Simulation summary

- ScPd₄Au₅ in P1̄: DFT (r2SCAN) ΔHf -0.41 eV/atom
- SrAg₃Zn in P6₃/mmc: DFT (r2SCAN) ΔHf -0.14 eV/atom
- PrNi in Cmcm: PET-OMat (a learned potential that was trained on PBE), at its own relaxed structure and not DFT's ΔHf -0.29 eV/atom [measured: formation enthalpy = -56.19 kJ/mol, or -0.2912 eV/atom (powder, high-temperature direct synthesis calorimetry)]
- Au₃In₂ in R3̄m: hybrid DFT (HSE06) (remark: doubtful: it includes the strain energy of another functional's geometry) ΔHf -0.07 eV/atom
- CaMg₂Al₂N₄ in Cm: DFT (r2SCAN) ΔHf -1.27 eV/atom
- YMn₂Ga₄ in I4/mmm: PET-OMat-S (machine-learned potential) ΔHf -0.33 eV/atom
- Ti₃MoCo₂Si₂Ge in Ima2: DFT-PBEsol ΔHf -0.76 eV/atom
- Be₆Mn₈Si₆O₂₄SeS in P23: DFT (r2SCAN) (remark: not the ground state) ΔHf -2.60 eV/atom
- Sc₃Ni₂Zn in P4/mmm: r2SCAN-L ΔHf -0.45 eV/atom
- MgYPt₄ in F4̄3m: DFT-PBEsol ΔHf -0.90 eV/atom
- Pb₂S₃ in C2/c: PET-OMAD-S (machine-learned potential) ΔHf -0.36 eV/atom
- U4Os7Si6 in I4/mmm: DFT (r2SCAN) ΔHf -0.58 eV/atom
- hexagonal lanthanum tribromide: HSE06+D3 ΔHf -2.26 eV/atom [measured: formation enthalpy = -907.09 kJ/mol (298 K)]
- La₄CuN in Pmmn: DFT (r2SCAN) ΔHf -0.50 eV/atom
- Ba₈Nb₇O₂₄ in P3m1: DFT (r2SCAN) ΔHf -3.14 eV/atom
- YHf₅Zr₉O₂₉Cl in P1: SCAN ΔHf -3.66 eV/atom
- BaAsSi in P6̄m2: PET-OMat-S (machine-learned potential) ΔHf -0.51 eV/atom
- Sn₂VSe₄Te₂ in P3m1: rev-vdW-DF2 ΔHf -0.17 eV/atom
- CaAgCrF6 in P-31c: r2SCAN+U ΔHf -3.00 eV/atom
- Mg5PdGa in P4/mmm: DFT (r2SCAN) ΔHf -0.29 eV/atom
- Y₃Ru₂Ga₄ in C2/m: DFT (r2SCAN) ΔHf -0.66 eV/atom
- ZnV2Ga4 in I4/mmm: hybrid DFT (HSE06) ΔHf -0.10 eV/atom
- Na₂PuO₃ in C2/c: DFT (r2SCAN) ΔHf -2.60 eV/atom
- CsRbBr2Cl4 in R-3m, 1 + 1 superlattice: DFT-PBEsol ΔHf -1.19 eV/atom
- Ca₂MgH₆ in P3̄m1: DFT-PBEsol ΔHf -0.46 eV/atom
- Mg₂Cd₄TeSSe₄ in C2/m: DFT (r2SCAN) ΔHf -0.86 eV/atom
- MgPdAl₂ in Cmcm: DFT (r2SCAN) ΔHf -0.54 eV/atom
- Sn6SiO8 in F-43m: r2SCAN+rVV10 ΔHf -1.72 eV/atom
- Cu4O3 in I41/amd: vdW-DF2 ΔHf -0.79 eV/atom
- MgHf₂Co₂ in P4/mbm: DFT (r2SCAN) ΔHf -0.16 eV/atom
- LaTiVN₄ in Pna2₁: DFT (r2SCAN) ΔHf -1.51 eV/atom
- Sr2AgGe in Amm2: r2SCAN+rVV10 ΔHf -0.44 eV/atom